1. Mn3Fe (Pmmm): r²SCAN density 6.92 g/cm³, energy above competing phases 40 meV/atom, cohesive energy 3.55 eV/atom, states at Fermi level 0.66 per eV per atom
2. D019 Ni₃Sn, under biaxial strain of -0.8% in the (101̄0) plane: HSE (remark: without LO-TO splitting) top optical phonon 273 cm-1
3. PtB (P63/mmc): r²SCAN volume 11.0 Å³/atom; vs experiment: volume 9.91 Å³/atom (diffraction)
4. cerium magnesium aluminum sulfide Ce₃MgAlS₇ (P6₃), evaluated at temperature T = 300 K: r²SCAN lattice thermal conductivity within one 100 nm grain (a) 1.1 W/(m K), lattice thermal conductivity within one 100 nm grain (b) 1.1 W/(m K), lattice thermal conductivity within one 100 nm grain (c) 1.8 W/(m K)
5. lanthanum iridium germanide LaIr₂Ge (I4₁/amd): r²SCAN plasma frequency 1.94 eV, rms Fermi velocity 3.10 ×10⁵ m/s, resistivity times mean free path 42.5 ×10⁻¹⁶ Ω m², lowest plasma frequency 1.65 eV, highest plasma frequency 2.07 eV, resistivity times mean free path along best axis 39.1 ×10⁻¹⁶ Ω m²
6. LaAsS3 (Pna21), (101) surface, ending in half a plane of As over As and S and, on the other side, ending in half a plane of As over LaS: r²SCAN mean surface energy 0.52 J/m², mean tensile surface stress averaged over directions 0.5 N/m
7. strontium magnesium platinum germanide Sr₂MgPt₃Ge₄ (P4̄m2): r²SCAN resistivity times mean free path along worst axis 22.9 ×10⁻¹⁶ Ω m²
8. PbSb₂Te₄ (R3̄m): r2SCAN+rVV10 bulk over shear modulus 1.50, longitudinal sound speed 3.00 km/s, transverse sound speed 1.78 km/s, mean sound speed 1.98 km/s, Debye temperature 183 K, minimum lattice thermal conductivity 0.35 W/(m K)
9. In4AuCu (I422): HSE volume 21.1 Å³/atom
10. P63mc ZnO(10-10) on Pnma SrCaSn(100): r2SCAN+rVV10 work of separation 1.65 J/m², shortest distance across 2.26 Å, interface dipole 1.93 eV
11. In₂S₂Se (R3̄m): MACE-MPA-0+D3(BJ) (machine-learned potential) energy of formation -0.63 eV/atom
12. Sr₅Ca₂Zn intermetallic (Pbam): r²SCAN plasma frequency 2.00 eV, rms Fermi velocity 3.03 ×10⁵ m/s, resistivity times mean free path 41.2 ×10⁻¹⁶ Ω m², lowest plasma frequency 1.50 eV, highest plasma frequency 2.64 eV, resistivity times mean free path along best axis 25.8 ×10⁻¹⁶ Ω m²